{"formula": "AuSi", "sg": "Pnma, No. 62", "case": "lattice parameters set to AuAl values", "xc": "PBEsol", "calculated band gap [eV]": 0.00}
{"formula": "Ga2Ir2LaY", "sg": "P-3m1, No. 164", "xc": "r2SCAN", "unscreened plasma energy of free electrons [eV]": 4.51, "least unscreened plasma energy over polarisations [eV]": 3.59, "lowest plasmon [eV]": 14.40, "sunlight absorbed by an opaque piece [%]": 41, "daylight through a 10 nm film [%]": 22, "width of hyperbolic range [eV]": 0.00}
{"formula": "GaSn2Y8", "sg": "C2/m, No. 12", "xc": "r2SCAN", "states at Fermi level with spin-orbit coupling [per eV per atom]": 0.85}
{"formula": "TaNi3(010) contact to iron trigallide (001)", "xc": "r2SCAN+rVV10 with HSE06 band edges", "remark": "this method failed a lab check: a barrier's change between two metals on one substrate", "electron barrier [eV]": 0.58, "hole barrier [eV]": 0.34}
{"formula": "C8H4N2S2", "sg": "P2_1/c, No. 14", "case": "under an applied pressure of 6 GPa", "xc": "r2SCAN+D3(BJ)", "lowest optical phonon at the zone centre (negative if imaginary) [cm⁻¹]": 54.05}
{"formula": "BaSrAgBi", "sg": "F-43m", "case": "+4.5% biaxial strain in the (111) plane, other dimensions held", "xc": "PET-OMAD-S (machine-learned potential)", "lowest optical phonon at the zone centre (negative if imaginary) [cm⁻¹]": 33.86}
{"formula": "ordered Ba0.5Sr0.5PtAs", "sg": "P-3m1, No. 164", "xc": "r2SCAN+rVV10", "states at the Fermi level [per eV per atom]": 0.71}
{"formula": "neodymium oxychloride (001)/PbBi2S4(001) junction", "xc": "r2SCAN+rVV10", "work of separation [J/m²]": 0.327, "shortest distance across [Å]": 3.22, "interface dipole [eV]": 0.204}
{"formula": "CuRhTi", "sg": "C2/c, No. 15", "case": "ε_biax = +3% in the (010) plane", "xc": "HSE06", "lowest optical phonon at the zone centre (negative if imaginary) [cm⁻¹]": 47.43}
{"formula": "ordered In0.5Al0.5P", "sg": "R3m, No. 160", "case": "+3% equibiaxial strain in (11-20), other strain components zero", "xc": "r2SCAN", "lowest optical phonon at the zone centre (negative if imaginary) [cm⁻¹]": 52.23, "mean electronic relative permittivity": 8.637, "long-wavelength refractive index (mean over directions)": 2.939, "measured": "In0.5Al0.5P (alloy, F-43m): refractive index = 2.9251 (film, at 1735.21 nm, spectroscopic ellipsometry at 1.735 µm)"}
{"formula": "Mn4N3", "sg": "P4/nmm, No. 129", "xc": "r2SCAN", "largest atomic moment [μB]": 3.41, "magnetisation [T]": 0.00, "size of the spin polarisation at Fermi level [%]": 0.00, "lead of parallel spins over the best other order [meV per magnetic atom]": -218}
{"formula": "AuLi2Sb", "sg": "F-43m, No. 216", "xc": "LDA", "calculated band gap [eV]": 0.00}
{"formula": "ordered K0.25Cs0.75I", "sg": "Cmmm, No. 65", "xc": "r2SCAN", "energy of formation [eV per atom]": -1.87}
{"formula": "Ba4I2PbSe", "sg": "P2/m, No. 10", "xc": "r2SCAN", "energy of formation [eV per atom]": -1.72}
{"formula": "CrPS3Te", "sg": "C2/m, No. 12", "xc": "r2SCAN+rVV10", "field gradient Vzz (Cr) [×10²¹ V/m²]": -2.83, "field gradient's asymmetry (Cr)": 0.15, "quadrupole coupling size (Cr) [MHz]": 10.3, "highest NQR line (Cr) [MHz]": 5.16, "field gradient Vzz (P) [×10²¹ V/m²]": 2.06, "field gradient's asymmetry (P)": 0.49}
{"formula": "lanthanum scandate/potassium niobate interface on a (001) LaScO3 substrate", "xc": "a dielectric-dependent hybrid + spin-orbit coupling", "remark": "this method failed a lab check: barrier for electrons", "electron barrier from the first layer into the second [eV]": -3.105}
{"formula": "Al6Ca3Pt5", "sg": "Pmmn, No. 59", "xc": "r2SCAN", "resistivity times mean free path along worst axis [×10⁻¹⁶ Ω m²]": 60.4}
{"formula": "In4NTe3", "sg": "Pm-3m, No. 221", "xc": "HSE06", "remark": "doubtful: it includes the strain energy of another functional's geometry", "energy of formation [eV per atom]": 0.34}
{"formula": "niobium diselenide (0001)/ruthenium diantimonide (010) junction, lattice match 3", "xc": "r2SCAN+rVV10", "remark": "this method failed a lab check: work of separation", "work of separation [J/m²]": 0.521}
{"formula": "K3Nb2O9Pa", "sg": "P-3m1, No. 164", "xc": "r2SCAN", "field gradient Vzz (Pa) [×10²¹ V/m²]": -9.75, "field gradient's asymmetry (Pa)": 0.00, "field gradient Vzz (Nb) [×10²¹ V/m²]": 0.69, "field gradient's asymmetry (Nb)": 0.00, "quadrupole coupling size (Nb) [MHz]": 5.33, "highest NQR line (Nb) [MHz]": 0.888}
{"formula": "NiAs-type TiAs", "sg": "P63/mmc", "xc": "PBEsol", "resistivity at 300 K [μΩ cm]": 37.7}
{"formula": "HP2-SiS2", "sg": "P21/c", "xc": "M11", "calculated band gap [eV]": 8.46}
{"formula": "BiLaO10Tc2", "sg": "P1, No. 1", "case": "gap: HSE06, wavelength: 589, thickness: 500", "xc": "an independent-particle absorption spectrum (r2SCAN, shifted to HSE06's gap)", "calculated height of the onset of absorption above the band gap [eV]": 0.04, "refractive index at 589 nm": 2.27, "birefringence at 589 nm": 0.047}
{"formula": "Ag6Br12Mn", "sg": "R-3, No. 148", "xc": "HSE06", "sizes of the largest moments within atomic spheres (Mn) [μB]": 4.36, "sizes of the largest moments within atomic spheres (Br) [μB]": 0.22, "sizes of the largest moments within atomic spheres (Ag) [μB]": 0.20}